DFT results

Crystal & Space group & Case & Functional & Theoretical VBM–CBM gap [eV] & experiment \\
\hline
cubic Ti6NiIn & Pm-3 & under an applied pressure of 1.5 GPa & DFT-PBEsol & 0.0 & - \\
monoclinic BaLaPd2P2 & C2/m & - & HISS & 0.0 & - \\
trirutile MgTa2O6 & - & uniaxial strain ε = +3% along [110] & DD-RSH-CAM & 5.4 & MgTa2O6 (P42/mnm): optical gap = 4.28 eV (at an unstated temperature, from the absorption edge in transmission, on a single crystal) \\
cubic Ba2UNiO6 & Fm-3m & - & hybrid DFT (HSE06) & 3.4 & - \\
triclinic LaTiO2N & P1 & - & hybrid DFT (HSE06) & 1.5 & - \\
trigonal Ni2In3 & P-3m1 & uniaxial strain ε = +1.5% along [11-20] & DFT-PBEsol & 0.0 & - \\
triclinic C12H12Cl4N2Pt & P-1 & - & HISS & 2.4 & - \\
tetragonal CuInGeS4 & I-4 & - & hybrid DFT (HSE06) & 2.4 & - \\
hexagonal CdThMo3O12 & P6_3/m & - & hybrid DFT (HSE06) & 5.2 & - \\
tetragonal CuIn3Sb2Te2 & P-4m2 & uniaxial strain ε = -2% along [100] & hybrid DFT (HSE06) & 0.5 & - \\
ZrGe2O6 & P42/mnm & - & hybrid DFT (HSE06) & 4.5 & - \\
orthorhombic TlTi2F7 & Cmmm & - & hybrid DFT (HSE06) & 3.2 & - \\
β-CrPO4 & - & AFM stacking of FM (001) layers & WC & 1.2 & - \\
monoclinic Pb5Se4Te & C2/m & uniaxial strain ε = -0.75% along [001] & vdW-DF3-opt1 & 0.4 & - \\
Co3Cr3Sb2O16 & P1 & - & hybrid DFT (HSE06) & 2.1 & - \\
rhombohedral Ca2RhAg3 & R-3m & - & DFT (r2SCAN) & 0.0 & - \\